Calculated properties

Hg2Ge2P3Sb (C2) | DFT-PBEsol (remark: without LO-TO splitting) | highest zone-center phonon 357 cm-1
Bi2O3 (P-421c) | DFT-r2SCAN (remark: without LO-TO splitting) | highest zone-center phonon 634 cm-1
fluorite-type SrCl2 (Fm-3m) | PBE0 (remark: without LO-TO splitting) | highest zone-center phonon 177 cm-1
Ba2CrSbO6 (#225), (111)-plane biaxial strain: -0.75% | PET-OMat-S (machine-learned potential) (remark: without LO-TO splitting) | highest zone-center phonon 721 cm-1
Cd3HgMn2Te6 (#156), with the lattice vectors of Cd3HgZn2Te6 | SevenNet-0+D3(BJ) (machine-learned potential) (remark: without LO-TO splitting) | highest zone-center phonon 193 cm-1
Y2ScAlN4 (#65) | DFT-r2SCAN (remark: without LO-TO splitting) | highest zone-center phonon 680 cm-1
Cr3Rh (#221) | DFT-HSE06 (remark: without LO-TO splitting) | highest zone-center phonon 308 cm-1
Hf4IrAu (#123), +2% strain applied along the [001] axis | DFT-HSE06 (remark: without LO-TO splitting) | highest zone-center phonon 183 cm-1
TlAsF6 (#166), with the lattice vectors of TlSbF6 | DFT-r2SCAN (remark: without LO-TO splitting) | highest zone-center phonon 662 cm-1
4H-SnS2, applied [0001]–[1-100] shear of +3.6% | DFT (LDA) (remark: without LO-TO splitting) | highest zone-center phonon 354 cm-1 [measured: unstrained SnS2 (P-3m1): highest zone-centre phonon 339 cm⁻¹ (single crystal, room-temperature far-infrared reflectivity)]
Nb9Fe2Ru (C2/m), -1% biaxial strain in the (001) plane | DFT-PBEsol (remark: without LO-TO splitting) | highest zone-center phonon 277 cm-1
Al6P5As (#156) | GFN1-xTB (tight binding) (remark: without LO-TO splitting) | highest zone-center phonon 430 cm-1
SnSO4 (Pnma) | r2SCAN+rVV10 (remark: without LO-TO splitting) | highest zone-center phonon 1240 cm-1
TlVO2(SO4)·3H2O (#4) | DFT-r2SCAN (remark: without LO-TO splitting) | highest zone-center phonon 3672 cm-1
MgYIr4 (#216) | PET-OMat-S (machine-learned potential) (remark: without LO-TO splitting) | highest zone-center phonon 241 cm-1
SnGeSi4 (Cm) | PET-OMAD-S (machine-learned potential) (remark: without LO-TO splitting) | highest zone-center phonon 488 cm-1
PtPd2Cu6 (#12) | MACE-MPA-0 (machine-learned potential) (remark: without LO-TO splitting) | highest zone-center phonon 214 cm-1
Sr2V3O9 (#9) | r2SCAN+U (remark: without LO-TO splitting) | highest zone-center phonon 974 cm-1
scheelite-type NaCeMo2O8 (#82) | r2SCAN+U (remark: without LO-TO splitting) | highest zone-center phonon 891 cm-1
K2Ag2TiS4 (#21) | DFT-r2SCAN (remark: without LO-TO splitting) | highest zone-center phonon 408 cm-1
Nb6IrSn (#200) | DFT-PBEsol (remark: without LO-TO splitting) | highest zone-center phonon 248 cm-1
CaInVF6 (P312) | DFT-HSE06 (remark: without LO-TO splitting) | highest zone-center phonon 504 cm-1
SrBe2P2 (#139) | DFT-HSE06 (remark: without LO-TO splitting) | highest zone-center phonon 597 cm-1
VCu3 (#221) | DFT-PBEsol (remark: without LO-TO splitting) | highest zone-center phonon 260 cm-1